Calculated properties

sodium (Na) in Im-3m by vdW-DF2 → bulk modulus K 8 GPa [observed: bulk modulus = 6.8 GPa (experimental value quoted from Kittel's table)]
TaCo2B2 in I4/mmm, (110) biaxial strain, ε = -1.5% by r2SCAN → lowest optical phonon frequency at Γ (imaginary shown as negative) 160.9 cm^-1